Calculated properties

- Ti6Nb3Zn intermetallic (#11): r²SCAN atomic volume 17 A^3/atom
- Mg2Ga13 intermetallic (#166): r²SCAN atomic volume 20 A^3/atom
- cesium scandium titanium sulfide Cs3Sc3TiS8 (#166): r²SCAN+rVV10 atomic volume 26 A^3/atom
- ZrWS3Se (Pm): GFN1-xTB (tight binding) (remark: doubtful: it relaxed to a cell whose proportions differ from the given one's by over 8%) atomic volume 20 A^3/atom
- Rb2Zr4O3N3 (#156): r²SCAN atomic volume 14 A^3/atom
- InGeSbI6 (P312): r²SCAN+SOC atomic volume 43 A^3/atom
- Cd3Mg4S6Se (R3m): r²SCAN atomic volume 24 A^3/atom
- Ag12Ti5SnS18 (C2221): r²SCAN+rVV10 atomic volume 19 A^3/atom
- HfTa16B4C15 (#164): r²SCAN atomic volume 11 A^3/atom
- BAl4As5 (I-4): GFN1-xTB (tight binding) atomic volume 20 A^3/atom
- Os4ZnAl6Si (P4mm): r²SCAN atomic volume 14 A^3/atom
- Y3IrSn intermetallic (#63): r²SCAN atomic volume 27 A^3/atom
- YRhIr intermetallic (#74): r²SCAN atomic volume 18 A^3/atom
- thorium silicide Th3Si2 (#127): optB86b-vdW atomic volume 25 A^3/atom [measured: volume 25.50 Å³/atom (diffraction)]
- Tl3La2US6 (C2/m): r²SCAN+rVV10 atomic volume 28 A^3/atom
- Sr2ScGeSe5 (Cmc21): r²SCAN+rVV10 atomic volume 26 A^3/atom